DFT results

Calculations on CrMnP2 (No. 11) with DFT (r2SCAN) yield a magnetization M of 0.0 μB per atom.

With r2SCAN+rVV10, we obtain for Pbam PbZrO3(001) on Pm-3m KMgH3(110) a W_sep of 0.97 J/m², a shortest film–substrate distance of 2.01 Å and a potential step due to the interface dipole of 0.32 eV.

With DFT (r2SCAN), we obtain for Ta2Ni9Cu (No. 123) (remark: metallic, and in good metals electrons carry most of the heat) a B/G of 2.29, a speed of longitudinal sound waves of 5.63 km/s, a S-wave velocity VS of 2.96 km/s, a Debye-averaged speed of sound of 3.31 km/s, a Debye temperature TD of 435 K and a κ_min of 1.3 W m-1 K-1.

Calculations on C5H10ClN3 (No. 19) with r2SCAN+rVV10 yield an E_above_hull of 181 meV/atom, a cohesive energy (E_coh) of 4.28 eV atom⁻¹ and a density of 1.42 g/cm^3.

With r2SCAN shifted to the HSE06 gap + SOC, we obtain for Pb2ZrF8 (No. 62) a na(589 nm) of 1.80, a refractive index at 589 nm for light polarized along b of 1.82 and a refractive index along the c axis at 589 nm of 1.81.

With PET-OMat-S (machine-learned potential), we obtain for ScSbS (No. 129) ([001] axis strained uniaxially by +1.5%) a volume of 22 Å³ per atom.

Calculations on La2ZnMnO6 (No. 148) with r2SCAN+U yield a dNN(Mn–O) of 1.90 Å, a dNN(Zn–O) of 2.06 Å and a dNN(La–O) of 2.42 Å.

With hybrid DFT (HSE06), we obtain for the O_i–O_i center in diamond cubic Si (No. 227) a pair binding energy (energy released on pairing) for (O_i-O_i)^0 formed from O_i^0 + O_i^0 of 0.39 eV.

Calculations on Mg2IrZn2 (100) (No. 15) (9.1 Å thick film) with DFT (r2SCAN) yield a work function Φ of 2.7 eV.

With r2SCAN+rVV10, we obtain for BaGeS2 (No. 26) an E_above_hull of 119 meV/atom, a cohesive energy (E_coh) of 4.51 eV atom⁻¹ and a density of 4.38 g/cm^3.

Calculations on ZnBeTe2 (No. 115) with r2SCAN+rVV10 yield an elongation of the Wulff shape of 1, a flatness of the Wulff construction of 1.01, a largest {hkl} Wulff area fraction of 69 %, a Wulff-averaged surface energy of 0.489 J/m², a formation energy at a particle size of 5 nm of -0.377 eV atom⁻¹ and a Wulff crystal sphericity of 0.90.

With hybrid DFT (HSE06), we obtain for C22H24Cl4Cu2N6S2 (P-1) a largest sphere-integrated Cu moment magnitude of 0.68 μ_B.

With r2SCAN shifted to the HSE06 gap, we obtain for Dy3CoAlS7 (No. 173) (remark: 4f levels left out) a calculated onset energy in excess of the band gap Eg of 0.26 eV, a direct absorption edge (α = 10 μm⁻¹) of 2.21 eV, a direct optical absorption coefficient α at λ = 589 nm of 0.68 per μm and an ideal solar cell efficiency for a 0.5 μm thick absorber with direct absorption only of 19.8 %.

Calculations on the (10-1) surface of B4C (Cm) with DFT (r2SCAN) (remark: may be polar) yield a specific surface energy of 3.5 J/m².

With DFT (r2SCAN), we obtain for MnCoZn4 (No. 12) an EFG tensor eigenvalue Vzz for Mn of -5.76 ×10²¹ V/m², a (Vxx − Vyy)/Vzz at the Mn site of 0.15, a Mn quadrupolar coupling constant CQ (absolute value) of 46.0 MHz, a highest-frequency Mn NQR line of 13.7 MHz, an EFG tensor eigenvalue Vzz for Co of 1.61 ×10²¹ V/m² and a (Vxx − Vyy)/Vzz at the Co site of 0.47.

With DFT (r2SCAN), we obtain for La11Pd4Ag9 (No. 65) a Fermi-level density of states of 0.79 per eV per atom.

Calculations on CaCoF5 (C2/c) with r2SCAN+U yield a phonon cutoff frequency of 688 cm-1 and a frequency of the highest longitudinal optical (LO) mode at the Γ point of 688 cm-1.

With r2SCAN+U, we obtain for FeSbO2 (No. 166) an E_above_hull of 191 meV/atom, a density of 6.32 g/cm^3 and a formation energy per atom including spin-orbit coupling of -1.188 eV atom⁻¹.

With DFT (r2SCAN), we obtain for Sn5AsP4 (Immm) an ωp of 8.33 eV, an rms band velocity at the Fermi level of 13.8 ×10⁵ m/s, a bulk resistivity × electron mean free path of 9.96 ×10⁻¹⁶ Ω m², a minimum plasma frequency of 8.02 eV, a largest principal plasma frequency of 8.60 eV and a figure of merit ρλ along the optimal transport axis of 9.46 ×10⁻¹⁶ Ω m².

With hybrid DFT (HSE06), we obtain for BaLaS2F (No. 129) a calculated smallest direct gap of 1.24 eV and a calculated Eg^SOC of 1.19 eV.

With r2SCAN+rVV10, we obtain for a-In0.47Ga0.37Zn0.16Ox (remark: a learned potential made the glass; this method failed its lab check; its conductivities tend to be low) a kAF (T = 600 K) of 0.873 W m-1 K-1.

Calculations on Tl3PbNi2F9 (No. 164) with hybrid DFT (HSE06) yield a calculated smallest direct gap of 4.85 eV and a calculated Eg^SOC of 4.55 eV.

Calculations on chalcopyrite CuGaSe2 (+0.75% (110) biaxial strain) with PET-OMat-S+D3(BJ) (machine-learned potential) yield a volume of 22 Å³ per atom. Experiment gives unstrained CuGaSe2 (I-42d) a volume of 21.76 Å³/atom (293 K, diffraction).

Calculations on the C_O–Zr_Al center in alpha-Al2O3 (No. 167) with DFT (r2SCAN) (remark: C_O–Zr_Al(+7) has rearranged away from the named sites; C_O–Zr_Al(+7) may not be converged; C_O–Zr_Al(+5) may not be converged; the host may rearrange around C_O–Zr_Al(+5); the host may rearrange around C_O–Zr_Al(+7)) yield a (5+/7+) CTL above the VBM of -0.56 eV.

Calculations on Nb4SiTe4 (No. 55) with r2SCAN+rVV10 (remark: without LO-TO splitting) yield a highest phonon wavenumber at q = 0 (without LO–TO splitting) of 530 cm-1.

With DD-RSH-CAM, we obtain for Ba_i in BaZnP2O7 (No. 2) (remark: further charges may be stable) a (+/2+) CTL above the VBM of 5.25 eV, a (+/2+) CTL below the CBM of 3.72 eV, a (0/+) CTL above the VBM of 6.12 eV and a (0/+) CTL below the CBM of 2.85 eV.

With DFT (PBEsol), we obtain for Te_Se (site 1 of 2) in a sheet of ordered GeS0.25Se0.75 (8.33% Te doping) an E_vac − E_CBM of 3.4 eV.

With DFT (r2SCAN), we obtain for Zr2CuGe2 (C2/m) a bulk modulus K of 141 GPa.

With r2SCAN+rVV10, we obtain for Pm-3m KTaO3(110) on F-43m CdS(110) a W_sep of 0.988 J/m², a shortest film–substrate distance of 2.49 Å and a potential step due to the interface dipole of -0.253 eV.

With DFT (r2SCAN), we obtain for V2Pd9Pt (No. 123) (remark: metallic, and in good metals electrons carry most of the heat) a B/G of 2.64, a speed of longitudinal sound waves of 4.93 km/s, a S-wave velocity VS of 2.47 km/s, a Debye-averaged speed of sound of 2.77 km/s, a Debye temperature TD of 337 K and a κ_min of 0.92 W m-1 K-1.

Calculations on the 189Os Mössbauer effect in OsAsSe (No. 14) with DFT (r2SCAN) yield a δ(Os) relative to the ¹⁸⁹Ir source of 0.67 mm/s.

Calculations on Zn2(PO4)F (C2/c) with DFT (r2SCAN) yield an E_above_hull of 0.0 meV/atom, a cohesive energy (E_coh) of 4.57 eV atom⁻¹ and a density of 4.63 g/cm^3.